Calculated properties

Calculations on Co<sub>2</sub>NiGa<sub>2</sub> (Cmcm) with r²SCAN yield a shear elastic modulus of 75.3 GPa, an elastic modulus of 198 GPa, a Poisson's ratio σ of 0.31, a density of 8.99 g cm⁻³, a bulk modulus of elasticity of 177 GPa and an elastic anisotropy (universal index) of 1.9. Calculations on YCu<sub>6</sub>Si<sub>2</sub> (P4/mmm) with r²SCAN yield a bulk modulus B of 136 GPa. Calculations on Se vacancy in Sb16Se21S3 (P-1) (site 2i at 0.39 0.7 0.71) with r2SCAN+rVV10 with HSE06 band edges (remark: further charges may be stable) yield a zero-phonon line for electron capture in charge state +1 of 0.96 eV, a Franck–Condon shift for electron capture at charge +1 of 0.53 eV, an average phonon energy ⟨ħω⟩ for electron trapping at a defect of charge +1 of 12 meV, a Huang–Rhys factor S (lower bound, electron capture, q = +1) of 45.9, a configuration-coordinate crossing-point barrier for electron capture by the +1 charge state of 0.09 eV and a vertical emission energy for radiative electron capture by the +1 state of 0.43 eV. Calculations on a chemically disordered alloy of Y<sub>5</sub>Ge<sub>0.75</sub>In<sub>2.25</sub> (P6<sub>3</sub>/mcm) with r²SCAN yield a ΔE<sub>f</sub> of -0.63 eV per atom. Calculations on Sc<sub>6</sub>Mg<sub>5</sub>Sb (Cmmm) with r²SCAN (remark: metallic, and in good metals electrons carry most of the heat) yield a B/G of 2.09, a longitudinal speed of sound of 5.40 km/s, a transverse sound velocity of 2.92 km/s, a mean acoustic wave velocity of 3.26 km/s, a Debye characteristic temperature of 342 K and a minimum lattice thermal conductivity κ<sub>min</sub> of 0.78 W/(m·K). Experiment gives Na3AgO2 (Ibam) a volume of 14.68 Å³/atom (diffraction). Calculations on Na<sub>3</sub>AgO<sub>2</sub> (Ibam) with HSE yield a V/N of 14.6 Å³/atom. Calculations on Ti<sub>3</sub>C<sub>2</sub>N (P-3m1) with r2SCAN, from the Fermi surface yield a directionally averaged Drude plasma energy of 5.04 eV. With r²SCAN, we obtain for Ag on the Mg site in Ca<sub>2</sub>MgPt<sub>4</sub>Al<sub>3</sub> (P-4m2) (1 out of 4) a lattice constant a of 4.160 angstrom, a c-axis length of 10.89 angstrom, an average distance from the dopant site to its 8 nearest neighbors of 2.793 angstrom and a change in cell volume per atom of -0.108 %. With r²SCAN, we obtain for NpGe<sub>3</sub> (Pm-3m) a largest sphere-integrated spin magnetic moment of 3.36 μ_B. Calculations on C<sub>18</sub>H<sub>16</sub>N<sub>2</sub>S<sub>2</sub> (P-1) with r2SCAN+rVV10 yield a Bader volume averaged over C sites of 9.7 Å³, a Bader volume averaged over H sites of 6.2 Å³, a Bader volume averaged over N sites of 14.7 Å³ and a Bader volume averaged over S sites of 25.4 Å³. Calculations on GaAs(001) with a CoSi overlayer with r²SCAN yield an energy per unit interface area of 1.89 J/m^2. Calculations on TlBiFe<sub>4</sub>O<sub>9</sub> (Pmc2<sub>1</sub>) with r²SCAN yield a density of 6.51 g cm⁻³, an energy above the lowest-energy combination of other phases of 76 meV atom⁻¹ and a crystal binding energy relative to isolated atoms of 4.63 eV per atom.